When zinc-blende BN is calculated with PET-OMat-S (machine-learned potential), the average volume per atom is 5.9 Å³/atom. Measurements on it find a volume of 5.91 Å³/atom (diffraction).

We ran r2SCAN+rVV10 on CsNbSe3 [Cmc2_1] and found that its density ρ is 5.09 g/cm3, its decomposition energy (negative if stable) is 6 meV atom⁻¹, its cohesive energy is 4.30 eV/atom and its total density of states (TDOS) at EF is 0.11 per eV per atom.

When TeO2 [Pmc2_1] is calculated with HSE06, the theoretical smallest valence-to-conduction band separation at the same k-point is 4.50 eV, the theoretical Eg (with SOC) is 4.46 eV, the density ρ is 5.45 g/cm3 and the decomposition energy (negative if stable) is 56 meV atom⁻¹. In the lab, TeO2 (P41212) shows an optical gap of 3.69 eV (from a Tauc plot for an indirect gap, at room temperature, by diffuse reflectance, on a powder) and a density of 5.9 g/cm³. In the lab, TeO2 (alpha-TeO2 (paratellurite), P41212) shows a smallest direct gap of 3.79 eV (powder, diffuse reflectance spectroscopy).

When L12 ZrIr3 [Pm-3m] (+3% biaxial strain in the (001) plane) is calculated with PET-OMAD-S (machine-learned potential), the E_strained − E_unstrained is 32.30 meV atom⁻¹ and the mean in-plane stress (negative in compression) is 10.98 GPa.

We ran r2SCAN+D4 on ordered MoBTe0.5Se2.5 [P3m1] and found that its electron effective mass is 0.78 m_e.

When SbGaSe2Te [Pm] (+4.5% uniaxial strain along [100]) is calculated with PBE+D3(BJ), the N(E) within ~0.2 eV of EF is 0.288 states/eV per atom, the E_strained − E_unstrained is 6.709 meV atom⁻¹ and the stress along the uniaxial loading direction (positive for tension) is 1.821 GPa.

When LuBeF5 [Pnma] is calculated with r2SCAN, the enthalpy of formation is -3.94 eV/atom.

When CsAsS2 [P2_1/c] is calculated with r2SCAN, the net magnetic moment μ is 0.00 μ_B/atom.

When K2LiVO4 [I-4] is calculated with r2SCAN, the average volume per atom is 15.0 Å³/atom. When K2LiVO4 (C2/m) is measured, the volume is 15.24 Å³/atom (diffraction).

When HfPd2Li [Fm-3m] is calculated with LDA, the N(E) within ~0.2 eV of EF is 0.590 states/eV per atom and the mean Fermi speed is 6.005 10⁵ m/s.

We ran r2SCAN on Cu [Fm-3m] (at 3 GPa) and found that its average volume per atom is 11.2 Å³/atom. When Cu (Fm-3m) at ambient pressure is measured, the volume is 11.81 Å³/atom (diffraction).

When Mo [Im-3m] (+0.75% shear strain between [110] and [001]) is calculated with r2SCAN, the theoretical energy band gap is 0.00 eV. Experiment gives unstrained Mo (Im-3m) a band gap of 0 eV (a metal, no gap).